Simulation summary

formula	space group	case	experiment	method	remark	computed VBM–CBM gap [eV]
AgCdInS3	Cc	-	-	HSE06+D3	-	1.76
KZn4As2P	P4/mmm	-	-	DD-r²SCANH with spin-orbit coupling	-	0.69
Ti15WS32	R-3m	-	-	HSE06	-	0.00
SrCaY2S4	P2/m	-	-	HSE06	-	0.00
AlSiCN	P3m1	-	-	TASK	-	4.46
Ca6Bi3P	P21/c	-	-	HSE06	-	1.06
HfZr3O	Pm-3m	-	-	BEEF-vdW	-	0.00
TlCuSbBr6	C2	-	-	HSE06	-	1.31
Hg2ZnO3	Cmc21	-	-	HSE06	without spin-orbit coupling	0.05
Mo2Pt2Se7Te	P3m1	-	-	r2SCAN	-	0.00
hexagonal lithium peroxide	-	uniaxial [1-100] strain of +0.75%	unstrained LiO (P63/mmc): optical gap = 3.0 eV (powder, 295 K, UV/Vis diffuse reflectance)	HSE06	-	4.62
FeTaSe3	P21/m	-	-	HSE06	-	0.00
AgInSb	I4mm	-	-	HSE03	-	0.00
Ti3InSi2	P4/mmm	using the Ti3InAl2 cell parameters	-	HSE06	-	0.00
Fr2VBr6	I4/mmm	-	-	HSE06	-	1.68
Hf3V3C2N4	P3m1	using the Ti3V3C2N4 cell parameters	-	HSE06	-	0.00
V2PdPt3	Pmm2	-	-	r2SCAN	-	0.00
BaAg3Se3	P63/m	-	-	HSE06	-	0.00
wurtz-kesterite Ag2ZnSiS4	-	+3% uniaxial deformation along [010], cell otherwise fixed	unstrained Ag2ZnSiS4 (Pc): optical gap = 3.28 eV	GLLB-SC	-	3.17
Zn2TiF8	C2/m	-	-	HSE06	-	5.77
Cs2K2AuCl3	P4/mmm	-	-	HSE06	-	3.85
CuScSe2	P3m1	-	-	HSEsol	-	1.51
ilmenite-type MgGeO3	R-3	+1% uniaxial strain along [0001]	unstrained MgGeO3 (Pbca): optical gap = 5.68 eV (polycrystal, 295 K, diffuse reflectance)	mTASK	-	6.33
SrCaCrF7	Pnma	-	-	HSE06	-	5.94